compound & symmetry & system & method & remark & result & measured \\
\hline
film of lithium(110) [Im3̄m] on copper gallium telluride (110) [I4̄2d] & - & - & r2SCAN+rVV10 with HSE06 band edges & this method failed a lab check: a barrier's change between two metals on one substrate & φ_Bn 0.346 eV; φ_Bp 0.853 eV & - \\
auricupride (AuCu₃) & - & W substitutional on Au, 1 in every 8 substituted & DFT (PBEsol) & - & unit-cell parameter a 3.711 angstrom; mean distance between the dopant and its 12 nearest neighbours 2.594 angstrom; lattice volume change on a per-atom basis -0.305 % & - \\
Sr₂Mg(BO₃)₂ & C2/m, No. 12 & - & GW (G0W0@r2SCAN) & - & calculated E_g^dir 7.88 eV; quasiparticle weight at the valence band maximum 0.80; renormalisation factor Z at the conduction-band minimum 0.86; calculated energy gap including spin-orbit interaction 7.88 eV; calculated smallest direct gap including spin–orbit coupling (SOC) 7.88 eV & optical gap = 7.21 eV (single crystal, UV cut-off edge in transmission) \\
Gd₄PtCd & F4̄3m, No. 216 & - & DFT (r2SCAN) & - & total spin magnetization with SOC 3.80 μB per formula unit & - \\
β2-Na₂ThF₆ & - & neutral missing Na atom, 27-atom supercell & DFT (PBEsol) & - & calculated largest spacing between adjacent energy levels near the Fermi level 6.717 eV; calculated HOMO-LUMO energy gap ΔE_HL 0.000 eV & - \\
Hf₅Ir₆Zn & Immm, No. 71 & - & DFT (r2SCAN) & - & formation enthalpy -0.92 eV/atom & - \\
MgNi3Sn3 & R-3 & - & DFT (r2SCAN) & - & interband contribution to ε_2 at 0.5 eV 25; interband contribution to ε_2 at 0.75 eV 18; interband contribution to ε_2 at 1 eV 13; interband contribution to ε_2 at 1.25 eV 13; interband contribution to ε_2 at 1.5 eV 17; interband contribution to ε_2 at 2 eV 25 & - \\
AgAsO3 & R-3 & - & r2SCAN + spin-orbit coupling & The undoped crystal's own electrons and holes change the coefficient by 10 μV/K or more up to 10¹⁹ per cm³ at 900 K, and the second set's often at heavier doping and lower temperature too. Those values hang on the gap, and on giving electrons and holes the same relaxation time. r2SCAN usually makes a gap too narrow. HSE06 gives these bands a gap of 2.17 eV & intrinsic a-axis thermopower at 600 K -649 μV K⁻¹; intrinsic a-axis thermopower at 900 K -443 μV K⁻¹; undoped c-axis Seebeck coefficient at 600 K -460 μV K⁻¹; undoped c-axis Seebeck coefficient at 900 K -321 μV K⁻¹ & - \\
Mg2NiTa2O8 & C2/c & (100) surface, ending in Mg over O & r2SCAN+U & - & mean in-plane tensile surface stress -3.9 N/m & - \\
P6/mmm BaAg5(0001) on P-3m1 SnS2(0001) & - & - & r2SCAN+rVV10 & this method failed a lab check: work of separation & work of separation 1.04 J m⁻² & - \\
C₁₂H₁₂Cl₂CoN₂ & P1̄, No. 2 & - & r2SCAN+rVV10 shifted to the HSE06 gap & - & static refractive index n(0) 1.71; high-frequency dielectric constant ε_∞ 2.92; optical constant n at 589 nm 1.74; optical anisotropy Δn in the long-wavelength limit 0.172; double refraction for 589 nm light 0.183; ν_d 35 & - \\
ScPtZn & Cmcm & - & DFT (r2SCAN) & - & principal EFG component V_zz at the Sc site 1.96 ×10²¹ V/m²; asymmetry parameter of the electric field gradient at Sc 0.22; magnitude of e²qQ/h at the Sc site 10.4 MHz; maximum scandium nuclear quadrupole resonance (NQR) frequency 2.22 MHz; principal EFG component V_zz at the Zn site 8.48 ×10²¹ V/m²; asymmetry parameter of the electric field gradient at Zn 0.35 & - \\
Si₂CN₄(100) [Aea2]/indium phosphide (110) [F4̄3m] & - & - & r2SCAN+rVV10 & - & work of separation 0.957 J m⁻²; minimum interfacial distance 2.15 angstrom; interface dipole (ID) 0.590 eV & - \\
TaPtAl & Cmcm, No. 63 & - & Boltzmann equation in r2SCAN & without scattering by electrons; metallic, and in good metals electrons carry most of the heat; the lattice part leaves out scattering by electrons, so may be too high & κ_L anisotropy (max/min) at 300 K from the r²SCAN phonon BTE 2.01; smallest eigenvalue of the κ_L tensor at 300 K (r2SCAN-BTE) 7.62 W/mK; average lattice thermal conductivity at 300 K (r2SCAN) 10.5 W/mK & - \\
Pt₂Rh₂CuAl₃ & Pmmm, No. 47 & (1,1) superlattice & MACE-MPA-0 (machine-learned potential) & - & average volume per atom 13.9 Å^3/atom & - \\
Au₃InSn & Pmmn, No. 59 & - & DFT (r2SCAN) & - & modulus of rigidity (G) 10.2 GPa; E-modulus 29.6 GPa; Poisson's ratio σ 0.44; mass density 12.9 g/cm³; modulus of hydrostatic compression 79.2 GPa; universal anisotropy index A^U 5.8 & - \\
SrS & Pm-3m & - & DFT (r2SCAN) & - & average volume per atom 24.4 Å^3/atom & SrS (Fm-3m): volume = 27.26 Å³/atom (diffraction) \\
Zn₄B₆O₁₃ & I4̄3m, No. 217 & (110) slab, top layer a half layer of B, then 2 O, from the bulk band edges & hybrid DFT (HSE06) & - & surface electron affinity 3.27 eV & - \\
SbAsO4 & P21/m & - & r2SCAN+rVV10 and r2SCAN & - & α_e 3.25; polaron binding energy for electrons 183 meV; electron polaron mass 2.4 mₑ; Fröhlich coupling constant α for holes 3.22; binding energy E_pol of a hole polaron 182 meV & - \\
1T-TaSe₂–gallium(II) sulfide monolayer interface & - & - & r2SCAN+rVV10 & - & unrelaxed interfacial cleavage energy 0.261 J m⁻²; monolayer–substrate separation 3.33 angstrom; contact work function 4.84 eV & - \\
Ta₂Au & Fmmm, No. 69 & same cell size and shape as Ta₂Pd & hybrid DFT (HSE06) & without LO-TO splitting & highest Γ-point phonon frequency 204 1/cm & - \\
Er₆MnBi₂ & P6̄2m, No. 189 & - & r2SCAN+rVV10 & 4f moments left out & net spin moment 0.11 μB per atom & - \\
amorphous Sc2O3 & - & holes trapped by the film itself, mean over sites & hybrid DFT (HSE06) & this method failed its lab check; a learned potential made the glass & Hubbard correlation energy U_eff of the center with charge +1 -0.88 eV & - \\
MnP-type platinum monosilicide & - & dilute-limit As incorporation & DFT (r2SCAN) & it replaces Si; with a chemical potential of -0.44 eV for the replaced atom & solution energy E_sol (elemental solute reference) 0.85 eV & - \\